{"formula": "chalcopyrite MgSiAs2", "sg": "I-42d", "xc": "r²SCANh", "net magnetization [μB per atom]": 0.00}
{"formula": "HfTa15O35", "sg": "Pm", "xc": "r²SCAN, for the best-conducting or the mean polarisation", "remark": "above a zero of ε1 at 0.46 eV that is too damped to count", "lowest plasmon energy for the electric field along the most conductive direction or averaged over directions [eV]": 7.45}
{"formula": "InP", "case": "-0.75% equibiaxial strain in (001)", "xc": "GLLB-SC", "hole effective mass (harmonic mean over directions) [mₑ]": 0.182, "measured": "unstrained InP (F-43m): hole mass = 0.56 m_e (300 K)"}
{"formula": "LiTaWO6", "sg": "R3", "xc": "r2SCAN", "formation energy per atom [eV per atom]": -2.66}
{"formula": "Heusler ScPd2In", "xc": "r2SCAN", "hyperbolic bandwidth [eV]": 0.00, "C*": 12, "CIELAB L*": 65, "red–green coordinate a*": 12, "CIE 1976 colour parameter b*": 0.00, "minimum plasma energy over polarizations [eV]": 5.90}
{"formula": "B2 RuGa", "sg": "Pm-3m", "case": "+1% equibiaxial strain in (110)", "xc": "PBEsol", "ρ(300 K) [μΩ-cm]": 12.3}
{"formula": "antifluorite Rb2S", "sg": "Fm-3m", "xc": "r²SCAN+rVV10", "computed bandgap energy [eV]": 2.28}
{"formula": "BaGa2SiSe6", "sg": "P1", "xc": "HSE06", "computed min. direct gap [eV]": 3.21, "measured": "BaGa2SiSe6 (alloy, R3): band gap = 2.88 eV"}
{"formula": "Ce2YScO6", "sg": "P3m1", "case": "shear strain of +1.5% between the [0001] and [1-100] directions", "xc": "PBEsol", "net magnetization [μB per atom]": 0.20}
{"formula": "620 °C-grown CdTe + 50% ZnTe alloy (anion share 1, Na dopant at 10^17.25 atoms/cm³)", "xc": "r²SCAN", "log10 p (cm^-3)": 18.27, "acceptor binding energy [eV]": 0.0472, "decimal logarithm of the compensation charge density in cm⁻³": 14.2, "chemical-potential supersaturation [eV]": -0.294}
{"formula": "In3Hf4Ta3O20", "sg": "P-1", "xc": "r²SCANh", "net magnetization [μB per atom]": 0.00}
{"formula": "TiHCl", "sg": "R-3m", "xc": "r²SCAN+rVV10", "calculated density [g/cm^3]": 3.59, "decomposition energy (negative if stable) [meV/atom]": 51, "atomization energy per atom [eV per atom]": 4.02, "D(E_F) [per eV per atom]": 0.42}
{"formula": "2H-Si", "case": "P = 8 GPa", "xc": "PBEsol", "lattice parameter a [angstrom]": 3.732, "unit-cell parameter c [angstrom]": 6.179, "calculated density [g/cm^3]": 2.502, "mean nearest-neighbour distance [angstrom]": 2.292, "shortest Si–neighbor distance in the first coordination shell [angstrom]": 2.292, "longest center-to-vertex distance in the Si coordination polyhedron [angstrom]": 2.308, "measured": "Si (phase not stated) at ambient pressure: density = 2.33 g/cm³ (p+ diffused layer); Si (δ-Si, α-La type, P63/mmc) at ambient pressure: a = 3.8, c = 6.28 Å (decompressed from β-Si)"}
{"formula": "C5H7S2Cl", "sg": "P21/m", "xc": "r²SCAN+D4", "formation energy per atom [eV per atom]": -0.13}
{"formula": "SnS2", "case": "sheet", "xc": "HSE06@PBE", "computed E_g^dir [eV]": 2.660}
{"formula": "BaZnCrO4", "sg": "P63", "xc": "PBE", "computed min. direct gap [eV]": 0.97}
{"formula": "LaF3", "sg": "P63/mmc", "xc": "r2SCAN", "calculated density [g/cm^3]": 5.92, "decomposition energy (negative if stable) [meV/atom]": 19, "atomization energy per atom [eV per atom]": 6.13, "measured": "LaF3 (P-3c1): density = 6 g/cm³, cohesive energy = 6.13 eV per atom (heats of formation)"}
{"formula": "T2-MgAl2C2", "case": "under uniaxial strain of +2% in the [11-20] direction", "xc": "PBE", "average volume per atom [Å³/atom]": 11.7, "measured": "unstrained MgAl2C2 (P-3m1): volume = 11.49 Å³/atom (298 K, diffraction)"}
{"formula": "Pd2Au7In3", "sg": "P4/mmm", "xc": "r2SCAN", "bulk elastic modulus [GPa]": 134}
{"formula": "Ba", "sg": "Im-3m", "case": "under uniaxial strain of -2.4% in the [111] direction", "xc": "PET-MAD-S 1.6 (machine-learned potential)", "average volume per atom [Å³/atom]": 61.6, "measured": "unstrained Ba (Im-3m): volume = 63.44 Å³/atom (300 K, diffraction)"}
{"formula": "HfTiN2", "sg": "P-6m2", "xc": "r2SCAN", "remark": "without LO-TO splitting", "highest optical phonon frequency at Γ [cm^-1]": 674}
{"formula": "ScGaO3", "sg": "R32", "xc": "PBE", "effective mass of electrons [mₑ]": 0.45}
{"formula": "ZrFe6Ga6", "sg": "Immm", "xc": "r2SCAN", "calculated density [g/cm^3]": 7.75, "decomposition energy (negative if stable) [meV/atom]": -27, "atomization energy per atom [eV per atom]": 4.17, "D(E_F) [per eV per atom]": 0.37}
{"formula": "Pb2ZnSTe2", "sg": "P3m1", "xc": "HSE06@PBE", "computed E_g^dir [eV]": 1.530}